DFT results

r²SCAN+D3(BJ) gives CuO3Zn2 in I4/mmm (remark: doubtful) a density of states within about 0.2 eV of the Fermi energy of 0.167 states/eV per atom.
GGA-PBEsol predicts that Mg2Ag2SbAs in P-4m2 has a crystallographic density Dx of 6.012 g/cc, a ⟨dNN⟩ of 2.733 Å, a mean Sb–neighbor distance (4 nearest neighbors) of 2.782 Å and a mean As–neighbor distance (4 nearest neighbors) of 2.708 Å.
DD-r²SCANH with spin-orbit coupling gives Na2S4SnSr in Fmm2 a minimum direct energy gap less the fundamental gap with the dielectric-dependent hybrid DD-r²SCANH of 0.20 eV.
PET-OMat-S (machine-learned potential) predicts that B2 ClRb (ε_biax = +1% in the (110) plane) has a mean atomic volume of 32 A^3/atom. When unstrained ClRb (Fm-3m) is measured, the volume is 35.60 Å³/atom (diffraction).
DD-r²SCANH with spin-orbit coupling gives O6Sc2U in P-31m a calculated VBM–CBM gap of 3.4 eV.
PET-OMat-S (machine-learned potential) gives layered CoLiO2 in R-3m a mean atomic volume of 8 A^3/atom. Measurements on CoLiO2 (R-3m) find a volume of 8.06 Å³/atom (diffraction).
r²SCAN+rVV10 predicts that NNaO2W in P2_12_12_1 has a static dielectric constant κ of 55.
r²SCAN gives delta-H2Ti a density of states within about 0.2 eV of the Fermi energy of 0.542 states/eV per atom and an average electron speed at the Fermi level of 2.002 10⁵ m/s.
VASP (RPBE) gives Pd3Au/Pd(111), 250 °C an energy of the most favorable exchange with the second layer of 0.37 eV, an adsorption energy of CO of -1.59 eV, a ν(M–CO) of atop CO of 434 cm^-1 and a C–O stretching frequency of atop CO of 2066 cm^-1.
GGA-PBEsol predicts that Al2PAs in P-4m2 (+3% biaxial strain in the (001) plane) has an elastic tensor component C33 of 94.24 GPa, an elastic tensor component C44 of 55.49 GPa, a strain energy of 13.31 meV per atom, an average in-plane normal stress (+ tensile, − compressive) of 3.198 GPa, a ν_VRH of 0.252 and a polycrystalline longitudinal sound velocity of 6.487 km/s.
PET-OMAD-S+D3(BJ) (machine-learned potential) gives an ultrathin sheet of CdMoO6Te in P-42_1m (1-layer) a cleaving energy of 0.7 J/m2.
PET-OMAD-S (machine-learned potential) gives InGa2AlP4 in P-4m2 a mean atomic volume of 21 A^3/atom.
HSEsol predicts that Rb4I3Br in Pm-3m has a calculated VBM–CBM gap of 4.9 eV.
r²SCAN gives Hf3Pb in I4/mmm a mean atomic volume of 22 A^3/atom.
GGA-PBE gives an ultrathin sheet of MnPSe3 (remark: not the ground state) an electron work function of 4.9 eV.
PBEsol with the coupling to phonons predicts that C15 Be2Nb has a Sommerfeld coefficient of 4.13 mJ/(mol K²).
HSE predicts that La2O2Te in I4/mmm has a calculated VBM–CBM gap of 2.8 eV.
GGA-PBE gives CoSc2 in I4/mcm a density of states within about 0.2 eV of the Fermi energy of 1.237 states/eV per atom.
GGA-PBEsol gives antifluorite Na2S a lattice parameter along the a axis of 6.497 Å, a crystallographic density Dx of 1.890 g/cc, a ⟨dNN⟩ of 2.813 Å, a shortest S–X distance (X in the first shell) of 2.813 Å and a longest S–neighbour distance in the first coordination sphere of 2.813 Å. Experimentally, it has a = 6.53 Å (fluorite, X-ray diffraction) and a density of 1.86 g/cm³ (fluorite, pycnometric).
GGA-PBEsol predicts that CdF2 in P3121 has a calculated minimum vertical band gap of 2.101 eV. In experiments on CdF2 (Fm-3m), the smallest direct gap is 8.7 eV.
r²SCAN+U gives Sr4MnO5 in P21/m a calculated minimum direct energy gap of 3.12 eV.
r²SCAN+rVV10 predicts that Bi4O13Re2 in Pc has a minimum optical phonon frequency at q = 0 of 24 cm^-1, an ω_max(Γ) with LO–TO splitting of 1000 cm^-1 and a lowest principal static relative permittivity of 11.33.
GGA-PBEsol gives CTiW in R3m a density of states within about 0.2 eV of the Fermi energy of 0.686 states/eV per atom, an average electron speed at the Fermi level of 2.684 10⁵ m/s, a directionally averaged bare plasma frequency of 3.228 eV, a Drude ħω_p (ab-plane component) of 3.134 eV, a c-axis Drude plasma frequency of 3.407 eV and a (ρλ)_avg over directions of 13.19 10⁻¹⁶ Ω m².
r²SCAN+rVV10 predicts that Cl3HgRb in P6_3/mmc has a mean atomic volume of 29 A^3/atom.
r²SCAN predicts that GeRuTi in P4/nmm has a minimum optical phonon frequency ω_min at the Γ point (imaginary modes negative) of 141.2 cm^-1.
GGA-PBEsol gives CaMg2Bi2 in P-3m1 (at 4 GPa) a calculated VBM–CBM gap of 0.5 eV.
HSE predicts that B2Li2O6Ti in R-3 (remark: without LO-TO splitting) has a highest phonon wavenumber at q = 0 (without LO–TO splitting) of 1232 cm^-1.
r²SCAN+rVV10 gives FeNi2Se4 in C2/m a crystallographic density Dx of 6.62 g/cc, a formation energy ΔEcp relative to the most competing phases of 34 meV per atom, a cohesive energy of 4.00 eV atom⁻¹ and a density of states at the Fermi level of 0.46 per eV per atom.
r²SCAN gives Be2FeGeTi in I4/mmm a mean atomic volume of 12 A^3/atom.
r²SCAN predicts that ORb2Te in P321 has a crystallographic density Dx of 4.07 g/cc, a formation energy ΔEcp relative to the most competing phases of -9 meV per atom and a cohesive energy of 3.08 eV atom⁻¹.
r²SCAN+rVV10 predicts that Ag2In2GeSe6 in Cc has a net magnetization of 0.0 Bohr magnetons per atom.
at 0 K, r²SCAN predicts that zinc-blende GaP in F-43m has a largest linear electro-optic coefficient at constant strain of 1.63 pm/V, a maximum clamped electro-optic figure of merit n³r/ε (ε along the field) of 4.09 pm/V and a largest n³r at constant strain of 46.6 pm/V.